Simulation summary

formula & space group & system & theory & remark & average linear thermal expansion coefficient at 300 K [ppm/K] & Grüneisen parameter at 300 K & C_p(300 K) [J/(mol K)] & third-law entropy at 298.15 K [J/(mol K)] & experiment \\
\hline
rock-salt RbCl & Fm-3m & at 0.5 GPa & PET-OMAD-S (machine-learned potential) & - & 33.13 & 1.554 & 51.20 & 93.68 & RbCl (Fm-3m) at ambient pressure: linear thermal expansion coefficient = 36 10⁻⁶/K (300 K), heat capacity = 52.38 J/(mol K) (298 K), standard entropy = 95.9 J/(mol K) (298 K); RbCl (rock salt, Fm-3m) at ambient pressure: Grüneisen parameter = 1.629 (298 K) \\
AlSb (aluminium antimonide) & F4̄3m, cubic & - & GGA-PBEsol & - & 3.949 & 0.495 & 45.64 & 66.56 & linear thermal expansion coefficient = 4.2 10⁻⁶/K (sphalerite, 300 K), Grüneisen parameter = 0.6 (high-temperature value, thermal expansion), heat capacity = 11.07 cal/(mol K) (298 K), standard entropy = 15.53 cal/(mol K) (298 K) \\
Zn2SeO & P-4m2 & - & PET-OMAD-S (machine-learned potential) & - & 4.266 & 0.500 & 89.96 & 123.28 & - \\
rock-salt ZrC & Fm-3m & at 1.5 GPa & GGA-PBEsol & - & 5.204 & 1.542 & 37.74 & 32.68 & ZrC (B1, Fm-3m) at ambient pressure: linear thermal expansion coefficient = 6.73 10⁻⁶/K; ZrC (Fm-3m) at ambient pressure: heat capacity = 9 cal/(mol K) (single crystal, 298.15 K); ZrC (cubic, Fm-3m) at ambient pressure: standard entropy = 33.3 J/(mol K) (298 K) \\
YZn & R3̄m, rhombohedral & - & PET-OMAD-S (machine-learned potential) & - & 12.80 & 1.232 & 49.32 & 85.44 & - \\
rock-salt potassium hydride (KH) & - & - & GGA-PBEsol & doubtful & 34.30 & 1.099 & 38.76 & 49.76 & linear thermal expansion coefficient = 31.9 10⁻⁶/K (295 to 543 K, in situ synchrotron powder XRD), heat capacity = 38 J/(mol K) (298 K) \\
B1 cadmium monoxide (CdO) & - & - & GGA-PBEsol & - & 12.53 & 1.931 & 45.70 & 57.30 & linear thermal expansion coefficient = 14 10⁻⁶/K (300 K, handbook value), heat capacity = 43.4 J/(mol K) (298.15 K, evaluated compilation), standard entropy = 54.8 J/(mol K) (298.15 K, evaluated compilation) \\
Sc₄Ni₃PdSb₄ & P4̄3m, cubic & - & GGA-PBEsol & - & 9.755 & 1.630 & 284.0 & 371.0 & - \\
Ba₂MoWO₈ & I4̄, tetragonal & - & PET-OMAD-S (machine-learned potential) & - & 13.57 & 1.230 & 238.1 & 311.4 & - \\
AlB2-type hafnium diboride (HfB2) & P6/mmm, hexagonal & - & GGA-PBEsol & - & 4.727 & 1.377 & 48.27 & 41.61 & linear thermal expansion coefficient = 5.73 10⁻⁶/K (hexagonal, ceramic), heat capacity = 49.45 J/(mol K) (AlB2 type), standard entropy = 10.2 cal/(mol K) (298 K) \\
ilmenite cadmium metastannate (CdSnO3) & R3̄, rhombohedral & - & PET-OMAD-S (machine-learned potential) & - & 9.053 & 1.410 & 101.75 & 112.85 & - \\
SrCa₃S₄ & Pm3̄m, cubic & - & PET-OMAD-S (machine-learned potential) & - & 15.11 & 1.574 & 190.16 & 241.84 & - \\
Zn₃CdS₄ & P4̄3m, cubic & - & GGA-PBEsol & - & 6.046 & 0.737 & 182.00 & 248.56 & - \\
MgSc3B8 & P6/mmm & - & PET-OMAD-S (machine-learned potential) & - & 6.899 & 1.238 & 196.7 & 137.4 & - \\
galena (lead sulphide) (PbS) & Fm3̄m, cubic & - & GGA-PBEsol & - & 20.00 & 2.308 & 50.34 & 89.64 & linear thermal expansion coefficient = 20.3 10⁻⁶/K (cubic), Grüneisen parameter = 2 (NaCl type), heat capacity = 49.4 J/(mol K), standard entropy = 91.3 J/(mol K) (cubic, 298 K) \\
ScTi2B6 & R-3m & - & PET-OMAD-S (machine-learned potential) & - & 5.656 & 1.189 & 137.43 & 88.875 & - \\
B1 rubidium iodide (RbI) & - & - & LDA & - & 31.48 & 1.517 & 51.58 & 113.10 & linear thermal expansion coefficient = 39 10⁻⁶/K (rocksalt, 293 K), Grüneisen parameter = 1.51 (300 K), heat capacity = 53.18 J/(mol K) (298 K), standard entropy = 118 J/(mol K) (cubic, 298 K) \\
fluorite cadmium difluoride (CdF2) & - & - & PET-OMAD-S (machine-learned potential) & - & 18.01 & 2.007 & 69.72 & 84.81 & linear thermal expansion coefficient = 21.3 10⁻⁶/K (295 K, X-ray diffraction), Grüneisen parameter = 2.446 (fluorite, 295 K), heat capacity = 66 J/(mol K) (298 K), standard entropy = 77.4 J/(mol K) (single crystal, 298 K) \\
Ca₂ZnN₂ & I4/mmm, tetragonal & - & GGA-PBEsol & - & 10.38 & 1.217 & 105.25 & 114.75 & - \\
SnSi₇ & P4̄3m, cubic & - & GGA-PBEsol & - & 2.936 & 0.465 & 165.84 & 180.40 & - \\
body-centered cubic molybdenum (Mo) & - & - & GGA-PBEsol & - & 4.987 & 1.646 & 23.80 & 28.84 & linear thermal expansion coefficient = 4.9 10⁻⁶/K (fiber), Grüneisen parameter = 1.647 (derived from tabulated expansion, bulk modulus, density and specific heat), heat capacity = 24.1 J/(mol K), standard entropy = 6.83 cal/(mol K) (298 K, low-temperature calorimetry) \\
Cd₃HgS₄ & P4̄3m, cubic & - & PET-OMAD-S (machine-learned potential) & - & 4.293 & 0.497 & 186.40 & 305.92 & - \\
In & Cmce & - & PET-OMAD-S (machine-learned potential) & - & 21.16 & 1.726 & 25.31 & 50.80 & In (I4/mmm): linear thermal expansion coefficient = 31.9 10⁻⁶/K (polycrystal, 273 to 373 K), Grüneisen parameter = 2.24 (at normal volume (V/V0 = 1)), heat capacity = 26.8 J/(mol K) (298 K), standard entropy = 57.8 J/(mol K) (298.15 K, evaluated compilation) \\
rock-salt lead monotelluride (PbTe) & Fm3̄m, cubic & - & GGA-PBE & - & 25.65 & 2.592 & 52.42 & 113.74 & linear thermal expansion coefficient = 20 10⁻⁶/K (rock-salt, 300 K), Grüneisen parameter = 2 (approximate value), heat capacity = 50.5 J/(mol K) (298 K), standard entropy = 26.26 cal/(mol K) (altaite, 298 K) \\
zinc-blende ZnO & - & - & GGA-PBEsol & - & 3.158 & 0.493 & 40.18 & 45.28 & ZnO (P63mc): Grüneisen parameter = 0.66 (298 K), standard entropy = 10.4 cal/(mol K) (298 K, heat capacity integration); ZnO (wurtzite, P63mc): heat capacity = 40.2 J/(mol K) (298 K); ZnO (zincite, P63mc): linear thermal expansion coefficient = 6.8 10⁻⁶/K (mean coefficient on heating, labelled alpha-1000; bulk linear, not along one axis) \\
zinc-blende GaN & F-43m & - & GGA-PBEsol & - & 3.900 & 0.849 & 35.60 & 32.78 & GaN (2H, P63mc): linear thermal expansion coefficient = 5.6 10⁻⁶/K; GaN (P63mc): heat capacity = 35.2 J/(mol K), standard entropy = 36.4 J/(mol K) (at 298 K, by low-temperature heat-capacity calorimetry) \\
IrPd₃ & Pm3̄m, cubic & - & GGA-PBEsol & - & 9.063 & 2.362 & 101.00 & 141.80 & - \\
diamond (carbon) (C) & - & - & GGA-PBEsol & - & 1.022 & 0.744 & 6.269 & 2.385 & linear thermal expansion coefficient = 1 10⁻⁶/K (diamond, 300 K, type IIa), Grüneisen parameter = 1.1 (diamond, 293 K, from expansion), heat capacity = 6.13 J/(mol K) (diamond, 293 K, type IIa), standard entropy = 2.377 J/(mol K) (diamond, 298 K) \\
lime (calcia) (CaO) & - & pressurized to 16 GPa & GGA-PBEsol & - & 6.408 & 1.291 & 40.08 & 33.88 & CaO (Fm-3m) at ambient pressure: linear thermal expansion coefficient = 13 10⁻⁶/K (ceramic, 293 to 1273 K), Grüneisen parameter = 1.27, heat capacity = 10.2 cal/(mol K) (298 K); CaO (cubic, Fm-3m) at ambient pressure: standard entropy = 38.1 J/(mol K) (298 K) \\
YCu & R3̄m, rhombohedral & - & PET-OMAD-S (machine-learned potential) & - & 14.17 & 1.533 & 49.58 & 85.40 & - \\
ScRh & R3̄m, rhombohedral & - & GGA-PBEsol & - & 8.701 & 1.690 & 47.26 & 62.06 & - \\
NaAg3Cl4 & Pm-3m & - & PET-OMAD-S (machine-learned potential) & - & 23.47 & 1.722 & 200.88 & 359.84 & - \\